Measured properties

| formula | volume of the unit cell [Å³], experimental |
|---|---|
| CeSb (NaCl structure, Fm-3m, Z = 4, X-ray powder diffraction) | 264.6 |
| SrHfO3 (perovskite, Pm-3m, Z = 1, cubic perovskite cell) | 67.92 |
| Cu2CdSnS4 (stannite, I-42m, 16 atoms per cell, 300 K) | 338.1 |
| LuCoO3 (Pnma, Z = 4, diffraction) | 200.1 |
| CuC4O8N10H12 (P21/c, Z = 2, 296 K, diffraction) | 659.6 |
| Nd4Si3S12 (rhombohedral, R3c, hexagonal axes, 114 atoms per cell) | 2485 |
| MgYb2Se4 (normal spinel, Fd-3m, Z = 8, powder XRD) | 1503 |
| SrPrCuSe3 (Pnma, Z = 4) | 616.8 |
| TbVO4 (I41/amd, 24 atoms per cell, powder) | 325.9 |
| BaTiSi3O9 (P-6c2, 28 atoms per cell) | 368.2 |
| BaGd2Te4 (Pnma, 28 atoms per cell, diffraction) | 997.9 |
| LuFe2Ge2 (ThCr2Si2-type tetragonal, I4/mmm, Z = 2, X-ray powder diffraction refinement) | 159.2 |